{"formula": "CaWO4 (calcium wolframate)", "sg": "I41/a", "xc": "r2SCAN0", "Debye temperature [K]": 361, "observed": "Debye temperature 349.1 K (tetragonal, 293 K, from elastic constants, Hill average of measured adiabatic single-crystal elastic constants)"}
{"formula": "rutile MnF2", "sg": "P42/mnm", "xc": "PBE0", "Debye temperature [K]": 398, "observed": "Debye temperature 367 K (rutile type, derived from elastic constants)"}
{"formula": "rock salt europium monotelluride", "xc": "B3LYP", "Debye temperature [K]": 185, "observed": "Debye temperature 134 K (NaCl type, 298 K, diffraction, X-ray Debye-Waller factors)"}
{"formula": "epsilon-iron monosilicide", "xc": "B3LYP", "Debye temperature [K]": 610, "observed": "Debye temperature 680 K (B20, from elastic constants)"}
{"formula": "FeSi2", "sg": "Cmce", "xc": "HSEsol", "Debye temperature [K]": 794, "observed": "Debye temperature 630 K (0 K, calorimetric, heat capacity)"}
{"formula": "BaMn2P2", "sg": "I4/mmm", "xc": "r2SCANh", "Debye temperature [K]": 319, "observed": "Debye temperature 348 K (ThCr2Si2-type tetragonal, single crystal, calorimetric, low-temperature heat capacity)"}
{"formula": "K3Mo10O30", "sg": "C2/m", "xc": "r2SCANh", "Debye temperature [K]": 394, "observed": "K0.30MoO3 (alloy, C2/m): Debye temperature 320 K (calorimetric, low-temperature specific heat)"}